Simulation summary

Formula  Space group  Case  Method  Remark  Result  experimental value
HfRhPtPd  Pmmm  -  SevenNet-l3i5 (machine-learned potential)  -  softest optical mode frequency at q = 0 (negative if unstable) 96.39 1/cm  -
Y2HfTi3Ir4  C222  -  PBEsol  -  DOS near EF (about ±0.4 eV) 0.855 states/eV per atom; polycrystalline shear modulus in the Voigt-Reuss-Hill approximation 36.02 GPa; Hill-averaged Young's modulus 100.3 GPa; highest zone-center phonon frequency of the computed cell 323.3 1/cm; formation energy referenced to the I4/mmm phases of YTi2Ir2 and YHf2Ir2 12.24 meV per atom; νH 0.392  -
Y5Ag4Au  P4/mmm  -  r²SCAN  -  ρλ along the worst axis 16.0 ×10⁻¹⁶ Ω m²  -
Fm-3m Pd(100) on R-3m CuRhO2(01-12)  -  -  r2SCAN+rVV10  -  shortest film–substrate distance 2.07 Å; interface dipole 0.449 eV  -
Sc3Zn2In3  P-62m  -  r²SCAN  -  average Bader volume per Sc atom 12.6 Å^3; average Bader volume per Zn atom 21.7 Å^3; average Bader volume per In atom 27.7 Å^3  -
Sr2NiCuN  P4/mmm  -  r²SCAN  -  unscreened free-carrier plasma energy ħω_p 3.62 eV; lowest principal unscreened plasma frequency 2.76 eV; position of the lowest plasmon resonance 7.58 eV; solar absorptance αs (opaque) 51 %; T_vis of a 10 nm film 39 %; spectral extent of optical hyperbolicity 0.00 eV  -
Sr6In2NF  Fm-3m  -  r2SCAN+rVV10  -  total magnetic moment per atom 0.0 μ_B/atom  -
Ti2Pd2Cu2InAl  P-4m2  -  PET-OMat-S (machine-learned potential)  -  polycrystalline shear modulus in the Voigt-Reuss-Hill approximation 40.82 GPa; Hill-averaged Young's modulus 111.1 GPa; single-crystal elastic constant C11 214.9 GPa; single-crystal elastic constant C12 59.83 GPa; single-crystal elastic constant C13 123.0 GPa; single-crystal elastic constant C33 153.6 GPa  -
Ba3SrCd2S6  Cm  -  PBEsol  -  softest optical mode frequency at q = 0 (negative if unstable) 50.24 1/cm; one-third of the trace of the high-frequency dielectric tensor 5.926; mean long-wavelength refractive index 2.434  -
MgCl2·2H2O  C2/m  -  r2SCAN+rVV10  -  dNN(O–H) 0.97 Å; dNN(Mg–O) 2.02 Å; dNN(H–Cl) 2.21 Å  -
Mg4Pd3Zn  P4/mmm  -  r²SCAN  -  R(450 nm) 72 %; R(550 nm) 70 %; R(633 nm) 74 %; R(650 nm) 76 %  -
Ca2CuIn8  P4/mmm  -  r²SCAN  -  magnitude of e²qQ/h at the Cu site 1.46 MHz; highest nuclear quadrupole resonance frequency of copper 0.732 MHz  -
chalcopyrite CuGaSe2  I-42d  -  MS2  -  volume per atom 22 Å^3/atom  volume = 21.76 Å³/atom (293 K, diffraction)
RuIrGaGe  F-43m  -  r²SCAN  -  CIELAB lightness 74; a* 2; b* -4; C* (CIELAB color) 4  -
Mg3CdZn4O8  P3m1  neutral magnesium vacancy (site 1 of 3), 48-atom supercell, referenced to the pure elements  SevenNet-0 (machine-learned potential)  -  E_form 7.2 eV  -
CaMgAuAl  Cmc21  -  r²SCAN  -  real part of the dielectric function at 633 nm -0.74; ε2 at 633 nm 16  -
NbZn2Al  P4/mmm  -  r²SCAN  -  shear modulus G 93 GPa; Young modulus 227 GPa  -
CdGa2Se3S  P1  -  r2SCAN+rVV10  -  dNN(Ga–S) 2.29 Å; dNN(Ga–Se) 2.41 Å; dNN(Cd–S) 2.54 Å  -
LiTiIrSn  F-43m  -  B3PW91  -  theoretical E_gap 2.1 eV  -
CaYIn2Te4  P2/m  -  r2SCAN+rVV10  -  dNN(Y–Te) 3.08 Å; dNN(Ca–Te) 3.17 Å; dNN(In–Te) 3.19 Å  -
SrLaAuTeSe2  Cmcm  -  r2SCAN+rVV10  -  energy above the hull (EAH) 104 meV per atom; cohesion energy 4.62 eV atom⁻¹; crystallographic density Dx 6.69 g cm⁻³; ΔHf (incl. SOC) -1.636 eV atom⁻¹  -
rhombohedral InSe (0001) deposited on tetragonal BaTiO3 (100)  -  -  r2SCAN+rVV10  -  separation work 0.334 J/m^2; shortest film–substrate distance 3.08 Å; interface dipole -0.253 eV  -
Ti3Pd5  P4/mmm  -1.6% (110) biaxial strain  HSE06  -  strain energy 8.522 meV per atom; mean in-plane stress σ∥ (positive = tensile) -5.920 GPa  -
MgCuAg  P4/nmm  -  r²SCAN  -  real part of the dielectric function at 633 nm -14; ε2 at 633 nm 4.0  -
YCuMgSe3  P2_1/m  conduction electrons  r2SCAN with spin–orbit coupling  The undoped crystal's own electrons and holes change the coefficient by 10 μV/K or more up to 10¹⁸ per cm³ at 900 K, and the second set's often at heavier doping and lower temperature too. Those values hang on the gap, and on giving electrons and holes the same relaxation time. r2SCAN usually makes a gap too narrow  maximum PF/τ at 900 K with a Seebeck coefficient of at least 100 μV/K in magnitude 16 ×10¹⁰ W/(m K² s)  -
BaCu3O4  Cmmm  -  GW (G₀W₀@r2SCAN)  -  Z_VBM 0.70; renormalisation factor Z at the conduction-band minimum 0.65  -
Ba4HfO6  R-3c  at 300 K  r²SCAN  -  median free path ℓ of the phonons that carry heat 16 nm; median group velocity of heat-carrying phonons 2.1 km s⁻¹; median relaxation time of heat-carrying phonons 7.2 ps  -
4H-SnS2  P6_3mc  antisite tin on the sulfur sublattice, under growth conditions most conducive to the defect, on the 2a site at (0, 0, 0.12)  r2SCAN+rVV10 with HSE06 band edges  further charges may be stable  defect formation energy of the +4 charge state for EF at the valence band edge -4.16 eV; defect formation energy of the +3 charge state for EF at the valence band edge -2.65 eV; defect formation energy of the +2 charge state for EF at the valence band edge -1.22 eV; defect formation energy of the +1 charge state for EF at the valence band edge 0.69 eV  -
C2H5KN3O3PS2  P-1  -  r2SCAN and r2SCAN+rVV10  -  high-frequency relative permittivity 2.88; ionic contribution to the dielectric constant 1.87; refraction index 1.70; optical birefringence 0.124; reflectance in the transparent region below the gap 0.067; electronic part of the polarisability (αel) 20.2 Å³ per formula unit  -
wurtzite AlN  P6_3mc  magnesium replacing aluminum adjacent to beryllium replacing aluminum  HSE06  -  (+1/0) charge transition level above the VBM 0.06 eV; (+1/0) charge transition level below the CBM 5.54 eV; (0/-1) charge transition level above the VBM 0.76 eV; (0/-1) charge transition level below the CBM 4.84 eV; (-1/-2) charge transition level above the VBM 1.65 eV; (-1/-2) charge transition level below the CBM 3.95 eV  -
BiRhSe  P2_1/c  -  r²SCAN  -  bandgap calculated with spin–orbit coupling (SOC) 0.00 eV  -
orthorhombic LaTiO3  -  -  r2SCAN+U  -  shear modulus G 66 GPa; Young modulus 174 GPa  -